orthorhombic WRu3 (Pmm2, orthorhombic); DFT-PBEsol; bulk modulus 337 GPa
tetragonal LaRh2GeBi (P4/nmm, tetragonal); DFT (r2SCAN); bulk modulus 118 GPa
monoclinic Cu2GaAlSe2S2 (C2, monoclinic); DFT (r2SCAN); bulk modulus 78 GPa
c-indium oxide; DFT-PBEsol; bulk modulus 159 GPa; vs expt.: bulk modulus 184 GPa (powder, synchrotron XRD in diamond anvil cell at room temperature)
trigonal KLaBaF6 (P3, trigonal); PET-MAD-S 1.6 (machine-learned potential) (remark: doubtful); bulk modulus 65 GPa
monoclinic MgZr6Al3C8 (Pm, monoclinic); DFT (r2SCAN); bulk modulus 197 GPa
La2AsSe (I41/amd); r2SCAN+rVV10; bulk modulus 74 GPa
trigonal AcC9 (P-3m1, trigonal); r2SCAN+D4; bulk modulus 152 GPa
trigonal TlNiInF6 (P312, trigonal); DFT (r2SCAN); bulk modulus 40 GPa
Sr2Zn2Sb3 (C2/m); r2SCAN+rVV10; bulk modulus 45 GPa
tetragonal La2CdO2Se2 (P42/nmc, tetragonal); r2SCAN+rVV10; bulk modulus 72 GPa
NaCl-type lithium iodide; r2SCAN0; bulk modulus 21 GPa; vs expt.: bulk modulus 19.2 GPa (rocksalt, 298 K, room-temperature data)